DFT results

cubic aluminum nitride (AlN) (F$\bar{4}$3m) by DFT-PBEsol -> average high-frequency dielectric constant 4.638, α$_V$/3 (300 K) 3.082 ppm/°C, Grüneisen coefficient at a temperature of 300 K 0.774, C$_p$ at 300 K 30.58 J/(mol K), entropy (298.15 K) 20.60 J/(mol K), polarization-averaged long-wavelength refractive index 2.154; vs measured: electronic permittivity = 4.2 (zinc blende); AlN (P63mc): heat capacity = 30.6 J/(mol K) (ceramic), standard entropy = 20.2 J/(mol K) (298.15 K, evaluated compilation); AlN (wurtzite, P63mc): linear thermal expansion coefficient = 4.3 10⁻⁶/K (ceramic, 293 to 473 K, hot-pressed), refractive index = 2.15 (300 K, infrared)
YGaSi2O7 (C2) by DFT-PBEsol -> average high-frequency dielectric constant 3.432, α$_V$/3 (300 K) 3.774 ppm/°C, Grüneisen coefficient at a temperature of 300 K 0.658, C$_p$ at 300 K 187.4 J/(mol K), entropy (298.15 K) 177.6 J/(mol K), polarization-averaged long-wavelength refractive index 1.853
Cu$_3$ScIn$_2$O$_6$ (C2/m) by DFT-PBEsol (remark: doubtful: it relaxed to a cell whose proportions differ from the given one's by over 8%) -> average high-frequency dielectric constant 5.645, α$_V$/3 (300 K) 2.610 ppm/°C, Grüneisen coefficient at a temperature of 300 K 0.401, C$_p$ at 300 K 241.8 J/(mol K), entropy (298.15 K) 289.8 J/(mol K), polarization-averaged long-wavelength refractive index 2.376